Within PBEsol+DMFT, Zr6Ta3IrRh2 [Cmmm, #65] is found to have an electronic heat capacity coefficient γ of 25.97 mJ/(mol K²).
The (10-11) surface of Rh4Co [R-3m, #166] (6.9 Å thick) was studied in PBEsol+DMFT, where its electronic heat capacity coefficient γ equals 47.495 mJ/(mol K²).
CaMgCoGa2 [P4/mmm] was studied in PBEsol+DMFT, where its electronic heat capacity coefficient γ equals 11.560 mJ/(mol K²).
Zr3Ti3CoSeS [P-6, #174] was studied in PBEsol+DMFT, where its electronic heat capacity coefficient γ equals 16.101 mJ/(mol K²).
vanadium monoboride (VB) [P21/m, #11] was studied in PBEsol+DMFT, where its electronic heat capacity coefficient γ equals 1.774 mJ/(mol K²).
Within PBEsol+DMFT, Ru3Co2Cu [Amm2] is found to have an electronic heat capacity coefficient γ of 38.136 mJ/(mol K²).
CaYCo2Si [Imm2, #44] was studied in PBEsol+DMFT, where its electronic heat capacity coefficient γ equals 7.235 mJ/(mol K²).
CaNiIn2 [Cmcm, #63] was studied in PBEsol+DMFT, where its electronic heat capacity coefficient γ equals 5.176 mJ/(mol K²).
W3Co3Pt2 [Pmm2, #25] was studied in PBEsol+DMFT, where its electronic heat capacity coefficient γ equals 66.048 mJ/(mol K²).
W2Fe3P [P63/mmc, #194] was studied in PBEsol+DMFT, where its electronic heat capacity coefficient γ equals 50.322 mJ/(mol K²).
Within PBEsol+DMFT, Ni5Cu [P4/mmm, #123] is found to have an electronic heat capacity coefficient γ of 103.98 mJ/(mol K²).
Within PBEsol+DMFT, the (1 1 0) surface of HfNi8 [I4/mmm, #139] (10.7 Å thick) is found to have an electronic heat capacity coefficient γ of 93.78 mJ/(mol K²).
ScTi2As [Cmcm, #63] was studied in PBEsol+DMFT, where its electronic heat capacity coefficient γ equals 18.756 mJ/(mol K²).
Within PBEsol+DMFT, LaNi2Ga [P63/mmc] is found to have an electronic heat capacity coefficient γ of 9.820 mJ/(mol K²).
Within PBEsol+DMFT, BaNiIrSi2 [I-4m2] is found to have an electronic heat capacity coefficient γ of 6.865 mJ/(mol K²).
Ti3Pd5 [P4/mmm, #123] was studied in PBEsol+DMFT, where its electronic heat capacity coefficient γ equals 13.448 mJ/(mol K²).
Within PBEsol+DMFT, Rh2In2Sn [P-3m1, #164] is found to have an electronic heat capacity coefficient γ of 5.255 mJ/(mol K²).
V3HfCN3 [I4mm, #107] was studied in PBEsol+DMFT, where its electronic heat capacity coefficient γ equals 27.280 mJ/(mol K²).
Within PBEsol+DMFT, VGeSb [I4mm, #107] (at the lattice parameters of VGeAs) is found to have an electronic heat capacity coefficient γ of 4.773 mJ/(mol K²).
Within PBEsol+DMFT, Co2AlSi2 [P-3m1] (+0.75% biaxial strain in the (10-10) plane) is found to have an electronic heat capacity coefficient γ of 3.910 mJ/(mol K²).
Y3Co3Sn [Cmcm, #63] was studied in PBEsol+DMFT, where its electronic heat capacity coefficient γ equals 25.802 mJ/(mol K²).
HfRu2Cu [P4/mmm] (at 12 GPa) was studied in PBEsol+DMFT, where its electronic heat capacity coefficient γ equals 13.184 mJ/(mol K²).
Experimentally, NbSi2 (P6222) has a Sommerfeld coefficient of 3.45 mJ/(mol K²) (low-temperature specific heat). niobium disilicide (NbSi2) [P21/m, #11] was studied in PBEsol+DMFT, where its electronic heat capacity coefficient γ equals 3.165 mJ/(mol K²).
MnCo [P-6m2] was studied in PBEsol+DMFT, where its electronic heat capacity coefficient γ equals 9.866 mJ/(mol K²).
Al3NiS6 [R-3, #148] was studied in PBEsol+DMFT, where its electronic heat capacity coefficient γ equals 17.68 mJ/(mol K²).
La2Rh2AlSi [P4mm] was studied in PBEsol+DMFT, where its electronic heat capacity coefficient γ equals 6.486 mJ/(mol K²).
cobalt digermanide (CoGe2) [P-62m, #189] was studied in PBEsol+DMFT, where its electronic heat capacity coefficient γ equals 9.129 mJ/(mol K²).
When Zr2Co (I4/mcm) is measured, the Sommerfeld coefficient is 27.99 mJ/(mol K²) (at a low temperature, by calorimetry). Within PBEsol+DMFT, Zr2Co [I4/mmm, #139] is found to have an electronic heat capacity coefficient γ of 14.271 mJ/(mol K²).
CoNiCu3 [I4mm, #107] was studied in PBEsol+DMFT, where its electronic heat capacity coefficient γ equals 50.05 mJ/(mol K²).
WAu2Ni2 [C2/m, #12] was studied in PBEsol+DMFT, where its electronic heat capacity coefficient γ equals 4.345 mJ/(mol K²).
nickel trialuminide (NiAl3) [Cmcm, #63] was studied in PBEsol+DMFT, where its electronic heat capacity coefficient γ equals 2.868 mJ/(mol K²).
Within PBEsol+DMFT, Ti3C [R-3c, #167] is found to have an electronic heat capacity coefficient γ of 7.608 mJ/(mol K²).